At the PBEsol level, MoRu7 (Cmm2, #35) shows a density of states within about 0.4 eV of the Fermi level of 0.811 states/eV per atom.
According to r²SCAN+D3(BJ), a free-standing 2D crystal of WSeTe (P-3m1, #164) (1-layer) has a cleavage energy of 0.46 J/m2.
At the r²SCAN level, CuMnTe2 (I-42d, #122) shows a density of 5.60 g/cm³, a cohesive energy of 3.21 eV/atom and a states at Fermi level of 0.41 per eV per atom.
At the r²SCAN level, Sr2Fe2OS2F2 (I4/mmm, #139) shows a volume of 16.2 Å³/atom. Measurements on it find a volume of 16.32 Å³/atom (293 K, diffraction).
According to r²SCAN+rVV10, Tl4OF2 (I-42d) has a net moment of 0.00 μB/atom.
At the HSE06+D3 level, BiInTeSe2 (P3m1) shows a net moment of 0.00 μB/atom.
At the PBE level, fluorite-type nickel disilicide (+4.5% shear, axes [001] and [110]) shows a lowest optical phonon at the zone centre (negative if imaginary) of 278.1 cm⁻¹.
At the r²SCAN, of the electrons alone, at long wavelengths level, rhodium(III) bromide (RhBr3) (C2/m, #12) shows a birefringence of 0.459 and a refractive index of 2.486.
At the r²SCAN level, Ca3GaN3 (Imm2) (remark: without LO-TO splitting) shows a top optical phonon of 609 cm-1.
At the r²SCAN level, Na2FeO4 (Cmcm) shows a lead of parallel spins over the best other order of -7 meV per magnetic atom.
At the r²SCAN+U level, Cs2MgMnF6 (R3m, #160) shows a volume of 16.6 Å³/atom.
At the LAK level, Zr3Al (Pm-3m) shows a density of states within about 0.4 eV of the Fermi level of 0.760 states/eV per atom.
At the r²SCAN+D3 level, YSb3F12 (Cm, #8) shows a density of 4.66 g/cm³ and an energy above competing phases of 50 meV/atom.
At the r²SCAN level, Cu2ZrF10 (P-6m2, #187) shows an energy of formation of -2.50 eV/atom.
According to PET-OMat-S+D3(BJ) (machine-learned potential), 2H-silicon carbide (P63mc, #186) (biaxially strained by +0.5% in the (10-10) plane) has a volume of 10.4 Å³/atom. In the lab, unstrained SiC (P63mc) shows a volume of 10.34 Å³/atom (diffraction).
According to r²SCAN+D3(BJ), B3 beryllium sulfide (at a pressure of 3 GPa) has a volume of 13.9 Å³/atom.
At the rev-vdW-DF2 level, Hf2CN (R-3m, #166) shows a calculated band gap of 0.00 eV.
At the EAM (force field) level, B2 CoAl (Pm-3m) (remark: without LO-TO splitting) shows a top optical phonon of 373 cm-1.
According to r²SCAN+U, Tl2MnO3 (C2/c, #15) has a density of 8.55 g/cm³.
According to PBEsol, TiSi2C3 (P3m1, #156) (biaxially strained by +0.75% in the (0001) plane) has a strain normal to the (0001) plane of -0.331 %.
According to r²SCAN, MgMn2Ni3Si3 (Pnma, #62) has a density of 5.74 g/cm³, an energy above competing phases of 33 meV/atom, a cohesive energy of 4.48 eV/atom and a states at Fermi level of 0.45 per eV per atom.
At the HSE06 level, RbAg2AsS4 (I222, #23) shows a calculated least direct gap of 1.71 eV.
According to r²SCAN+rVV10, Sb3AsO6 (P-1) has a density of 5.35 g/cm³, an energy above competing phases of 18 meV/atom and a cohesive energy of 4.26 eV/atom.
According to r²SCAN+rVV10, pyrochlore indium germanate has a calculated band gap of 2.10 eV. Experiment gives In2Ge2O7 (C2/m) a band gap of 4.43 eV.